Simulation summary

orthorhombic Sn<sub>2</sub>CuCa in Cmcm; r2SCAN; mean net atomic charge of Ca from Bader analysis 1.35 e; mean net atomic charge of Cu from Bader analysis -0.43 e; mean net atomic charge of Sn from Bader analysis -0.46 e
ZrCoGa in P-62m, (11-21) surface; RPBE; E<sub>ads</sub>(N) from RPBE -1.13 eV
Li3PrSb2 in P-3m1; r2SCAN with spin–orbit coupling (remark: The undoped crystal's own electrons and holes change the coefficient by 10 μV/K or more up to 10¹⁹ per cm³ at 300 K, up to 10²⁰ at 600 K and up to 10²⁰ at 900 K, and the second set's often at heavier doping and lower temperature too. Those values, of which some even have their sign reversed, hang on the overlap, and on giving electrons and holes the same relaxation time. r2SCAN can close a real gap. In the DFT code and without spin-orbit coupling, HSE06 gives these bands a gap of 0.07 eV); undoped electrical conductivity over relaxation time along the a axis at room temperature 5.4 ×10¹⁸ per Ω m s; undoped electrical conductivity over relaxation time along the a axis at 600 K 8.4 ×10¹⁸ per Ω m s; undoped electrical conductivity over relaxation time along the a axis at 900 K 13 ×10¹⁸ per Ω m s; intrinsic electrical conductivity in the c direction divided by the relaxation time at room temperature 9.2 ×10¹⁸ per Ω m s; intrinsic electrical conductivity in the c direction divided by the relaxation time at 600 K 12 ×10¹⁸ per Ω m s; intrinsic electrical conductivity in the c direction divided by the relaxation time at 900 K 16 ×10¹⁸ per Ω m s
h-InMnO<sub>3</sub> in P6<sub>3</sub>cm; r2SCAN+U; spin splitting between the valence band edges 0.49 eV; spin splitting between the conduction band edges 0.61 eV
(010)-oriented monoclinic Ru<sub>2</sub>Ag<sub>3</sub>LiO<sub>6</sub> surface in C2/m, t<sub>film</sub> = 13.3 Å; HSE12; computed bandgap energy 0.0 eV; vs observed: bulk Ru2Ag3LiO6 (C2/m): band gap 0.1 eV (powder, optical conductivity)
orthorhombic ZrLu<sub>2</sub>N<sub>2</sub> in Immm; r2SCAN; density ρ 10.00 g/cc; E<sub>compound</sub> − E<sub>competing</sub> phases 122 meV/atom; cohesive energy 6.32 eV atom⁻¹; Fermi-level density of states 0.48 per eV per atom
RbLiS in P-6m2; LDA; computed bandgap energy 2.3 eV
tetragonal BiCd<sub>2</sub>Rb<sub>2</sub>As in P4mm; r2SCAN+rVV10 shifted to the HSE06 gap; computed excess of the optical onset over the energy gap 0.07 eV; lowest photon energy with direct absorption coefficient α<sub>dir</sub> ≥ 10 μm⁻¹ 1.92 eV; coefficient of direct absorption for 589 nm light 18 per μm; theoretical maximum power conversion efficiency of a 0.5 μm thick solar cell from direct absorption 8.5 %
Cd₃SSeTe in Imm2; PET-OMAD-S (machine-learned potential) (remark: without LO-TO splitting); highest optical phonon frequency at Γ 200 cm^-1
RbBa3TaO6 in R-3c; r2SCAN0; E<sub>f</sub> -2.9 eV atom⁻¹
monoclinic Cs<sub>2</sub>OHAt in P2<sub>1</sub>/m; r2SCAN shifted to the HSE06 gap with spin–orbit coupling; lowest photon energy with direct absorption coefficient α<sub>dir</sub> ≥ 1 μm⁻¹ 3.48 eV; computed excess of the optical onset over the energy gap 0.11 eV; lowest photon energy with direct absorption coefficient α<sub>dir</sub> ≥ 10 μm⁻¹ 4.50 eV; coefficient of direct absorption for 589 nm light 0.00 per μm; theoretical maximum power conversion efficiency of a 0.5 μm thick solar cell from direct absorption 1.3 %
orthorhombic Ta<sub>2</sub>Sr<sub>2</sub>O<sub>7</sub> in Cmcm; r2SCAN with the gap of HSE06, with independent particles; largest principal value of the long-wavelength refractive index n<sub>∞</sub> 2.02; single-oscillator energy E<sub>0</sub> 9.1 eV